Within r²SCAN, RhCuCaO$_4$ in Imma, No. 74 is found to have a cell volume per atom of 12.2 Å^3/atom.

Within r²SCAN, RuRb$_5$O$_4$F$_2$ in Amm2, No. 38 is found to have a cell volume per atom of 22.2 Å^3/atom.

Within WC, ScPdAuZn in F-43m is found to have a cell volume per atom of 16.2 Å^3/atom.

Au$_2$CoSc$_5$ in Pbam, No. 55 was studied in r²SCAN, where its cell volume per atom equals 19.9 Å^3/atom.

Within r²SCAN, Ba4Sc3O8 in I4/mmm is found to have a cell volume per atom of 16.9 Å^3/atom.

Ir$_5$Y$_2$P$_2$ in P4/mmm, No. 123 was studied in r²SCAN, where its cell volume per atom equals 16.1 Å^3/atom.

Within HSE, SnNiLuLi in F$\bar{4}$3m, No. 216 is found to have a cell volume per atom of 16.7 Å^3/atom.

Within r2SCAN+U, MnGa2MoO8 in Cmmm is found to have a cell volume per atom of 10.2 Å^3/atom.

Within vdW-DF2, AlBN$_2$ in Pmn2$_1$, No. 31 is found to have a cell volume per atom of 8.6 Å^3/atom.

Zn$_5$Pd$_2$ in C2/c, No. 15 was studied in r²SCAN, where its cell volume per atom equals 14.0 Å^3/atom.

In the lab, WCl6 (R-3) at ambient pressure shows a volume of 25.50 Å³/atom (diffraction). alpha-WCl$_6$ (at 1.5 gigapascals) was studied in vdW-DF-C09, where its cell volume per atom equals 22.0 Å^3/atom.

SrNiCoSn2 in P4/nmm (-0.5% biaxial strain in the (001) plane) was studied in r²SCAN, where its cell volume per atom equals 20.6 Å^3/atom.

Within HSE06+D3, NaGaTe2 in I-42d is found to have a cell volume per atom of 31.0 Å^3/atom.

Within r2SCAN+rVV10, TiP$_2$S$_8$Cl$_2$ in P2$_1$/c, No. 14 is found to have a cell volume per atom of 24.6 Å^3/atom.

CdGeBr$_4$ in C2/m, No. 12 was studied in r2SCAN+rVV10, where its cell volume per atom equals 29.0 Å^3/atom.

Within r²SCAN, NbSrNO$_2$ in Ima2, No. 46 is found to have a cell volume per atom of 13.5 Å^3/atom.

Within HSE, Zn$_4$Ru$_2$La$_3$ in C2/m, No. 12 is found to have a cell volume per atom of 22.3 Å^3/atom.

As measured, NiSO4·H2O (C2/c) has a volume of 9.49 Å³/atom (113 K, diffraction). Within r2SCAN+D4, NiSO4·H2O in C2/c is found to have a cell volume per atom of 9.3 Å^3/atom.

Within r2SCAN+rVV10, Pu$_3$PaNa$_3$Te$_8$ in R$\bar{3}$m, No. 166 is found to have a cell volume per atom of 34.3 Å^3/atom.

Within r²SCAN, Mn$_3$SiC in R$\bar{3}$m, No. 166 is found to have a cell volume per atom of 12.1 Å^3/atom.

Experiment gives unstrained C10H8BrN3O2 (P21/m) a volume of 11.20 Å³/atom (250 K, diffraction). Within PET-OMAD-S+D3(BJ) (machine-learned potential), C$_{10}$H$_8$BrN$_3$O$_2$ in P2$_1$/m, No. 11 (+1% isotropic strain within the (001) plane) is found to have a cell volume per atom of 10.5 Å^3/atom.

VRb$_3$F$_6$ in C2/m, No. 12 was studied in r2SCAN+U, where its cell volume per atom equals 18.5 Å^3/atom.

Within r2SCAN+rVV10, In$_5$K$_3$Se$_8$ in P422, No. 89 is found to have a cell volume per atom of 27.7 Å^3/atom.

Measurements on SnCsI3 (Pnma) find a volume of 43.59 Å³/atom (300 K, diffraction). delta-SnCsI$_3$ was studied in MS2, where its cell volume per atom equals 45.5 Å^3/atom.

Within r2SCAN+U, Ba4Co6F19 in C2 is found to have a cell volume per atom of 14.5 Å^3/atom.

Pd4BiAs2 in P42/mnm was studied in r²SCAN, where its cell volume per atom equals 17.8 Å^3/atom.

In experiments on PtSe2 (P-3m1), the volume is 20.18 Å³/atom (diffraction). Within r²SCAN, PtSe$_2$ in Pnnm, No. 58 is found to have a cell volume per atom of 21.0 Å^3/atom.

Ba9Y2Si6O24 in R-3 was studied in r2SCAN+rVV10, where its cell volume per atom equals 15.5 Å^3/atom.

Ga$_2$Fe$_2$CaC in P4/mmm, No. 123 was studied in r²SCAN, where its cell volume per atom equals 14.3 Å^3/atom.

CrMoS4Cl in P4/nmm was studied in r2SCAN+rVV10, where its cell volume per atom equals 24.3 Å^3/atom.

CdSr$_2$I$_6$ in P$\bar{3}$1m, No. 162 was studied in r2SCAN+rVV10, where its cell volume per atom equals 42.5 Å^3/atom.

Al$_4$Sr in I4/mmm, No. 139 was studied in r²SCAN, where its cell volume per atom equals 22.2 Å^3/atom.